r²SCAN gives tetragonal intermetallic La₃MgAg₄ in P4/mmm, tetragonal a saturation magnetisation μ_0M_s of 0.012 T and a spin polarization ratio at the Fermi level of 8 %.

r²SCAN predicts that orthorhombic CaFe₂PN in Cmcm, orthorhombic (remark: metallic, and in good metals electrons carry most of the heat) has a Pugh ratio (K/G) of 1.36, a longitudinal wave velocity of 6.91 km s⁻¹, a transverse sound velocity of 4.21 km s⁻¹, an average speed of sound of 4.65 km s⁻¹, a Debye temperature (ΘD) of 584 K and a minimum lattice thermal conductivity of 1.5 W/(m K).

r²SCAN gives zircon-type ScPO4 in I41/amd a calculated Eg of 5.18 eV. In the lab, it shows an optical gap of 7.5 eV (powder, exciton peak in VUV luminescence excitation spectrum).

r²SCAN gives LiScSnF6 in P312 an E_above_hull of 60 meV/atom, a crystal binding energy relative to isolated atoms of 4.92 eV atom⁻¹, a calculated density of 3.76 g/cm^3 and a DFT+SOC formation energy of -3.340 eV atom⁻¹.